DFT results

Compound  Space group  System  Functional  Remark  Result  experimental value
La2W3O12 (lanthanum(III) tungstate)  C2/c, monoclinic  -  r2SCAN, quasi-harmonic to first order, at constant pressure, with the electrons' part, if any  -  Cp(300 K) from r2SCAN 321 J/(mol K)  -
Ti3Si  Pm-3n, cubic  -  PBEsol+DMFT  -  electronic specific heat coefficient 17.348 mJ/(mol K²)  -
Ba2LaRh  P4/nmm, tetragonal  -  r2SCAN meta-GGA  -  formation energy relative to the convex hull 48 meV/atom; atomisation energy per atom 3.72 eV atom⁻¹; density of states at the Fermi level 0.64 per eV per atom; bare electronic specific heat coefficient γ 6.04 mJ/(mol K²); ρ 4.93 g/cc  -
InCr2F6  C2, monoclinic  -  r2SCAN+U  -  molar heat capacity at constant volume at 50 K 55.8 J/(mol K); molar heat capacity at constant volume at 100 K 104.4 J/(mol K); molar heat capacity at constant volume at 200 K 164.7 J/(mol K); molar heat capacity at constant volume at 298 K 191.7 J/(mol K); molar heat capacity at constant volume at 600 K 215.1 J/(mol K); molar heat capacity at constant volume at 1000 K 221.4 J/(mol K)  -
Fe2CoMn3  P2/m, monoclinic  -0.5% biaxial strain parallel to (010)  PBEsol+DMFT  -  electronic specific heat coefficient 38.802 mJ/(mol K²)  -
BaW2O7  P21/c, monoclinic  -  PET-MAD, harmonic, on a structure that the potential relaxed and DFT didn't  -  first phononic band gap edge ratio from a machine-learned interatomic potential (upper/lower, 1 when there is no gap) 1.21; MLIP zero-point energy E_ZPE 68.1 meV/atom; vibrational entropy at 298 K from a machine-learning potential 219 J/(mol K)  -
MnZr4(PO4)6  R-3, rhombohedral  -  r2SCAN+U  -  molar heat capacity at constant volume at 50 K 98 J/(mol K); molar heat capacity at constant volume at 100 K 245 J/(mol K); molar heat capacity at constant volume at 200 K 448 J/(mol K); molar heat capacity at constant volume at 298 K 570 J/(mol K); molar heat capacity at constant volume at 600 K 752 J/(mol K); molar heat capacity at constant volume at 1000 K 822 J/(mol K)  -
Ti2InN  R3m, rhombohedral  -  r2SCAN meta-GGA  -  formation energy relative to the convex hull 25 meV/atom; atomisation energy per atom 5.32 eV atom⁻¹; density of states at the Fermi level 0.55 per eV per atom; bare electronic specific heat coefficient γ 5.16 mJ/(mol K²); ρ 6.51 g/cc  Ti2InN (P63/mmc): density 6.54 g/cm³ (theoretical density from lattice parameters)
CrC  Fm-3m  -  PBEsol+DMFT  -  electronic specific heat coefficient 9.814 mJ/(mol K²)  -
Ni3RuPt12  P4/mmm, tetragonal  -  r2SCAN meta-GGA  -  formation energy relative to the convex hull 28 meV/atom; atomisation energy per atom 5.58 eV atom⁻¹; density of states at the Fermi level 1.19 per eV per atom; bare electronic specific heat coefficient γ 45.0 mJ/(mol K²); ρ 18.73 g/cc; formation energy E_f calculated with spin–orbit coupling (SOC) -0.046 eV atom⁻¹  -
LaPdSn3  Pmn21, orthorhombic  -  r2SCAN meta-GGA  -  formation energy relative to the convex hull 40 meV/atom; atomisation energy per atom 4.22 eV atom⁻¹; density of states at the Fermi level 0.25 per eV per atom; bare electronic specific heat coefficient γ 2.95 mJ/(mol K²); ρ 7.70 g/cc; formation energy E_f calculated with spin–orbit coupling (SOC) -0.658 eV atom⁻¹  -
melt-quenched amorphous Al0.58Si0.28Ca0.14O1.57  -  -  r2SCAN+rVV10  a learned potential made the glass  S_vib at room temperature 1.76 k_B per atom; zero-point energy per atom 91.8 meV/atom  -
PtCuAg2  P4mm, tetragonal  -  r2SCAN meta-GGA  -  formation energy relative to the convex hull 55 meV/atom; atomisation energy per atom 3.87 eV atom⁻¹; density of states at the Fermi level 0.32 per eV per atom; bare electronic specific heat coefficient γ 3.00 mJ/(mol K²); ρ 12.9 g/cc; formation energy E_f calculated with spin–orbit coupling (SOC) -0.026 eV atom⁻¹  -
V2RhC  P63/mmc, hexagonal  -  r2SCAN+DMFT at 600 K with a fixed double counting  -  magnetic-ion share of the DMFT DOS at the gap edge where that share is smaller (0 if gapless or if a wide band sets the gap) 0.00 %; electronic heat capacity coefficient by DMFT 8.64 mJ/(mol K²)  -
Sc6Ni2Al  Immm, orthorhombic  -  r2SCAN meta-GGA  -  formation energy relative to the convex hull 0.0 meV/atom; atomisation energy per atom 4.48 eV atom⁻¹; density of states at the Fermi level 0.79 per eV per atom; bare electronic specific heat coefficient γ 16.83 mJ/(mol K²); ρ 3.85 g/cc  -
NaFe4Sb12  P4/mmm, tetragonal  -  r2SCAN+DMFT at 600 K with a fixed double counting  -  magnetic-ion share of the DMFT DOS at the gap edge where that share is smaller (0 if gapless or if a wide band sets the gap) 0.00 %; electronic heat capacity coefficient by DMFT 83 mJ/(mol K²)  NaFe4Sb12 (Im-3): Sommerfeld coefficient 145 mJ/(mol K²) (below 14 K, from the heat capacity, on a polycrystal)
Ti2Cr4Al3C3  C2/c  -  r2SCAN meta-GGA  -  formation energy relative to the convex hull 68 meV/atom; atomisation energy per atom 5.13 eV atom⁻¹; density of states at the Fermi level 0.39 per eV per atom; bare electronic specific heat coefficient γ 10.9 mJ/(mol K²); ρ 4.86 g/cc  -
Mg8Ag2In  C2/m, monoclinic  -  r2SCAN meta-GGA  -  formation energy relative to the convex hull 79 meV/atom; atomisation energy per atom 2.04 eV atom⁻¹; density of states at the Fermi level 0.36 per eV per atom; bare electronic specific heat coefficient γ 9.3 mJ/(mol K²); ρ 3.60 g/cc  -
V2Cr3Si3  Ibam, orthorhombic  -  r2SCAN meta-GGA  -  formation energy relative to the convex hull 15 meV/atom; atomisation energy per atom 4.60 eV atom⁻¹; density of states at the Fermi level 0.58 per eV per atom; bare electronic specific heat coefficient γ 10.88 mJ/(mol K²); ρ 5.59 g/cc  -
TaPd  P4/nmm, tetragonal  -  r2SCAN meta-GGA  -  molar heat capacity at constant volume at 50 K 17.2 J/(mol K); molar heat capacity at constant volume at 100 K 36.0 J/(mol K); molar heat capacity at constant volume at 200 K 45.8 J/(mol K); molar heat capacity at constant volume at 298 K 48.0 J/(mol K); molar heat capacity at constant volume at 600 K 49.4 J/(mol K); molar heat capacity at constant volume at 1000 K 49.8 J/(mol K)  -
Sn3SbTe4  I4/mmm  -  r2SCAN+rVV10  -  formation energy relative to the convex hull 56 meV/atom; atomisation energy per atom 3.09 eV atom⁻¹; density of states at the Fermi level 0.32 per eV per atom; bare electronic specific heat coefficient γ 6.08 mJ/(mol K²); ρ 6.52 g/cc; formation energy E_f calculated with spin–orbit coupling (SOC) -0.174 eV atom⁻¹  -
AgAuO2  Pmmm, orthorhombic  -  r2SCAN meta-GGA  -  formation energy relative to the convex hull 60 meV/atom; atomisation energy per atom 3.16 eV atom⁻¹; density of states at the Fermi level 0.17 per eV per atom; bare electronic specific heat coefficient γ 1.64 mJ/(mol K²); ρ 9.23 g/cc; formation energy E_f calculated with spin–orbit coupling (SOC) -0.186 eV atom⁻¹  -
Rb2MnF6  Fm-3m  -  r2SCAN+U  -  50 K vibrational entropy 42.3 J/(mol K); 100 K vibrational entropy 103.5 J/(mol K); 200 K vibrational entropy 199.8 J/(mol K); 298 K vibrational entropy 270.0 J/(mol K); 600 K vibrational entropy 412.2 J/(mol K); 1000 K vibrational entropy 523.8 J/(mol K)  -
CoGe2 (cobalt digermanide)  I4/mcm, tetragonal  (1 0 1) slab, d_slab = 3.8 Å  PBEsol+DMFT  -  electronic specific heat coefficient 9.804 mJ/(mol K²)  -